composition	volume of the unit cell (measured) [Å³]
SmFeB4 (Pbam, Z = 4, diffraction)	238
Ga2Gd (AlB2 type, P6/mmm, 3 atoms per cell)	64
FeGe2 (tetragonal, I4/mcm, 12 atoms per cell)	172
RhS2 (pyrite, Pa-3, Z = 4)	176
Yb2Ga9Pd3 (C2/c, Z = 4, 298 K, diffraction)	952
V3As2 (P4/m, Z = 4, diffraction)	296
BaCaGa4O8 (Imm2, 28 atoms per cell, 293 K, diffraction)	392
NaFeO2 (γ, P41212, Z = 4, 1373 K, neutron powder diffraction)	234
CHON2 (P21/c, Z = 16, 100 K, diffraction)	843
YAl2 (C15, Fd-3m, Z = 8)	484
TiNi2Sn (Fm-3m, 16 atoms per cell, diffraction)	226
Nd2Zr2O7 (pyrochlore, Fd-3m, 88 atoms per cell)	1220